Calculated properties

## orthorhombic MnOF (Pmn2_1, no. 31)
r²SCAN+rVV10 results
highest magnetic moment on any atom: 3.31 μ_B
magnetic polarization J: 0.00 T
energy gain of the FM state over the most stable alternative spin configuration: -1.2 meV per magnetic atom

## LiAl(CN2)2 (C2/m)
r²SCAN, of the electrons alone, at long wavelengths results
optical refractive index: 1.854
birefringence: 0.583

## tungsten disulphide (WS2), neutral antisite tungsten on the sulfur sublattice in a sheet, 36 atoms per supercell
DFT-PBE results
total magnetic moment per cell: 2 μ_B
largest single-site spin moment (m_max): 1.787 μ_B

## orthorhombic Hg2S (mercury sulfide) (Cmcm, no. 63)
r²SCAN+rVV10 results
calculated density: 9.58 g/cm^3
energy relative to competing phases: 56 meV per atom
cohesion energy: 1.63 eV/atom

## trigonal CuTiS2 (copper titanium sulfide) (P-3m1, no. 164)
RPBE results
volume: 16 Å3/atom

## alpha-iron trifluoride
DFT-PBE results
volume: 14 Å3/atom
measured: volume 12.98 Å³/atom (diffraction)

## trigonal InGaAlP3 (indium gallium aluminum phosphide) (P3m1, no. 156)
GFN1-xTB (tight binding) results
lowest Γ-point phonon frequency excluding acoustic modes (imaginary reported as negative): 35.33 cm⁻¹

## RbK2AgO2 (Pnnm)
hybrid DFT (HSE06) results
computed VBM–CBM gap: 2.9 eV

## trigonal KPtS6I (P312, no. 149), biaxial ε_∥ = +1.5%, (10-10) plane
DFT (r2SCAN) results
computed VBM–CBM gap: 0.3 eV

## rock-salt LaS (Fm-3m), -2.4% biaxial strain in the (001) plane, other dimensions held
DFT-PBE results
remark: without LO-TO splitting
highest phonon wavenumber at q = 0 (without LO–TO splitting): 286 cm⁻¹

## CsLaCdTe3 (R3m)
DFT (r2SCAN) results
calculated density: 5.18 g/cm^3
energy relative to competing phases: 52 meV per atom
cohesion energy: 3.42 eV/atom
measured: CsLaCdTe3 (orthorhombic, Cmcm): density 5.404 g/cm³ (calculated from X-ray cell)

## WTiC (I-4m2), on the lattice of WMoC
DFT (r2SCAN) results
computed VBM–CBM gap: 0.0 eV

## β-trimagnesium diarsenide
DFT-PBEsol results
remark: without LO-TO splitting
highest phonon wavenumber at q = 0 (without LO–TO splitting): 285 cm⁻¹

## monoclinic Ac2CoReO6 (actinium cobalt rhenium oxide) (P2_1/c, no. 14)
DFT (r2SCAN) results
net spin moment: 0.0 μ_B/atom

## orthorhombic YRhIn2 intermetallic (Cmcm, no. 63)
DFT (r2SCAN) results
calculated density: 8.08 g/cm^3
energy relative to competing phases: -22 meV per atom
density of states at the Fermi level: 0.56 per eV per atom

## Mn2O3 (R-3), double counting: following, kelvin: 600
PBEsol+DMFT at 600 K results
share of the density of states projected onto magnetic ions at the poorer gap edge in dynamical mean-field theory (0 if there is no gap or a wide band sets it): 35 %

## rocksalt barium sulphide, under biaxial strain of +1.5% in the (111) plane, other dimensions fixed
PET-OMat-S (machine-learned potential) results
E_strained − E_unstrained: 4.413 meV per atom
average in-plane normal stress (+ tensile, − compressive): 1.356 GPa

## tetragonal Mo2RuCu intermetallic (P4mm, no. 99)
PET-OMAD-S (machine-learned potential) results
compression modulus: 254 GPa

## tetragonal Li3BiS4 (lithium bismuth sulfide) (I-42m, no. 121)
r²SCANh results
computed direct band gap: 2.08 eV
computed band gap with SOC: 2.01 eV
calculated density: 3.33 g/cm^3
energy relative to competing phases: 129 meV per atom

## tetragonal LiDy2Rh2Bi2 intermetallic (P-4m2, no. 115)
a learned potential, at 300 K with vibrations, on a structure that the potential relaxed and DFT didn't results
V(300 K) from an ML potential including phonons: 21.14 Å3/atom

## monoclinic Ca2YNbO6 (calcium yttrium niobium oxide) (P2_1/c, no. 14)
DFT-PBE results
volume: 13 Å3/atom

## CeNiCl6 (R-3)
r²SCAN+U results
compression modulus: 22 GPa

## monoclinic SnIrS (tin iridium sulfide) (P2_1/c, no. 14)
DFT-PBEsol results
volume: 19 Å3/atom

## trigonal Zr2TaC2N (P-3m1, no. 164)
DFT-PBEsol results
elastic modulus C33: 491.7 GPa
elastic modulus C44: 218.3 GPa
isotropic Poisson ratio (VRH): 0.223
v_L (polycrystal): 7.532 km s⁻¹
polycrystalline transverse sound velocity: 4.498 km s⁻¹
θ_D from elastic constants: 651.0 K

## orthorhombic phosphoryl nitride (PON) (Ima2, no. 46)
DFT-PBEsol results
volume: 13 Å3/atom

## tetragonal LiMgBN2 (I-4m2, no. 119)
DFT (r2SCAN) results
calculated density: 1.85 g/cm^3
energy relative to competing phases: -17 meV per atom
cohesion energy: 4.89 eV/atom
measured: LiMgBN2 (tetragonal): density 1.81 g/cm³ (X-ray density)

## cubic sodium lanthanum oxide (NaLaO2) (Fd-3m, no. 227)
a learned potential, quasi-harmonic to first order, on a structure that the potential relaxed and DFT didn't results
MLIP-predicted CLTE at T = 300 K, averaged over the three axes: 19.8 10⁻⁶/K
thermodynamic Grüneisen parameter at 300 K computed with a machine-learned interatomic potential: 1.90
thermal pressure coefficient at 300 K from a machine-learning potential: 4.22 MPa/K
α_a(300 K) from a machine-learned interatomic potential: 19.8 10⁻⁶/K
b-axis CTE at 300 K (ML potential): 19.8 10⁻⁶/K
coefficient of linear thermal expansion parallel to c at 300 K (machine learning force field): 19.8 10⁻⁶/K

## monoclinic Lu3YO6 (lutetium yttrium oxide) (C2/m, no. 12)
r²SCAN+rVV10 results
computed VBM–CBM gap: 4.4 eV

## monoclinic GeSi2C2Sn (010) (Cm, no. 8), 5.2 Å thick
DFT (r2SCAN) results
electronic density of states near the Fermi level (within about 0.2 eV): 0.338 states/eV per atom

## monoclinic La2C2I (C2/c, no. 15)
r²SCAN+rVV10 results
ΔH_f: -0.9 eV/atom

## SrCuScSe3 (Cmcm)
an independent-particle absorption spectrum (r²SCAN, shifted to HSE06's gap) results
ion-clamped dielectric constant within the independent-particle approximation (IPA): 7.26
Δn(ω→0) in the IPA: 0.151
static refractive index in the independent-particle approximation: 2.69
polarization anisotropy of the absorption onset: 0.72 eV
computed optical absorption edge minus bandgap: 0.35 eV

## Ti5Se4S2Cl8 (P-1)
hybrid DFT (HSE06) results
computed VBM–CBM gap: 0.5 eV